Compound	Symmetry	Case	experiment	Functional	Remark	Result
C10H6Tl2F4N4	C2/m	at 2 GPa	-	HSE06+D3(BJ)	-	lowest optical phonon at the zone centre (negative if imaginary) 22.15 cm⁻¹
Si	Ia-3	+2.4% uniaxial strain along [111]	unstrained Si (Ia-3): thermal conductivity = 20 W/(m K) (polycrystal, 300 K, measured total)	DFT-PBEsol	metallic, and in good metals electrons carry most of the heat; the lattice part leaves out scattering by electrons, so may be too high	lowest optical phonon at the zone centre (negative if imaginary) 150.4 cm⁻¹; mean lattice thermal conductivity at 300 K 14.43 W/(m K); lattice thermal conductivity across the c axis at 300 K 14.03 W/(m K); lattice thermal conductivity along the c axis at 300 K 15.23 W/(m K); mean lattice thermal conductivity at 300 K with a single isotope of each element 14.68 W/(m K)